Simulation summary

Within r2SCAN, BeCu2Se4Si in Pmn21, no. 31 is found to have an energy of formation of -0.49 eV/atom.
TiNiAl in Cmcm was studied in r2SCAN, where its energy of formation equals -0.55 eV/atom.
perovskite mercury titanate in R-3c, no. 167 was studied in r2SCAN, where its theoretical band gap equals 1.83 eV.
Measurements on ZnS (P63mc) find a volume of 19.81 Å³/atom (diffraction). Within HSE06, 2H-zinc sulphide is found to have a volume of 20.0 Å³/atom.
Within r2SCAN, the tantalum nickel phosphide Ta3Ni4P4 in Pm, no. 6 is found to have an energy of formation of -0.77 eV/atom.
Experiment gives unstrained InN (P63mc) a volume of 15.39 Å³/atom (diffraction). wurtzite indium nitride (uniaxially strained by -1% along [0001]) was studied in GFN1-xTB (tight binding), where its volume equals 17.3 Å³/atom.
In the lab, PbSnS2 (Pnma) shows an optical gap of 1.05 eV. the lead tin sulfide PbSnS2 in R3m, no. 160 was studied in HSE06, where its theoretical band gap equals 0.25 eV.
Within r2SCAN, NaAu3Hf3O8 in R-3m is found to have an energy of formation of -2.36 eV/atom.
When Pt (Fm-3m) is measured, the volume is 15.08 Å³/atom (diffraction). Within GFN1-xTB (tight binding), Pt in Fm-3m is found to have a volume of 17.3 Å³/atom.
Pt2CuZn in R-3m (no spin) was studied in r2SCAN, where its volume equals 13.7 Å³/atom.
CHfNZr in P3m1, no. 156 was studied in PBEsol, where its lattice constant a equals 3.187 Å, its lattice constant c equals 5.483 Å, its density equals 10.19 g/cm³, its mean distance to the nearest neighbour equals 2.283 Å and its shortest distance between two atoms equals 2.278 Å.
Within HSE06, LiReO4 in P63mc is found to have a theoretical band gap of 5.98 eV.
BBa2SbSe5 in C2, no. 5 was studied in r²SCAN+rVV10, where its density equals 4.70 g/cm³, its energy above competing phases equals 24 meV/atom and its cohesive energy equals 4.24 eV/atom.
In the lab, BaPt (P63/mmc) shows a volume of 30.01 Å³/atom (293 K, diffraction). Within r²SCAN+rVV10, the Ba-Pt compound BaPt in Cmcm, no. 63 is found to have a volume of 28.9 Å³/atom.
Experiment gives GeTe (R3m) a bulk modulus of 49.9 GPa. alpha-germanium telluride in R3m, no. 160 was studied in PBEsol, where its bulk modulus equals 44 GPa.
the La-Al compound LaAl in Cmcm, no. 63 was studied in PBEsol, where its ratio of the highest to the lowest resistivity by direction equals 2.30, its phonon-limited resistivity at 300 K along the best direction equals 36.32 μΩ cm, its resistivity at 300 K of a square wire 8 nm wide equals 56.5 μΩ cm, its Drude lifetime of the electrons at 300 K equals 14.9 fs, its plasma energy in PBEsol equals 2.55 eV and its phonon-limited resistivity at 77 K by Ziman's formula equals 9.72 μΩ cm.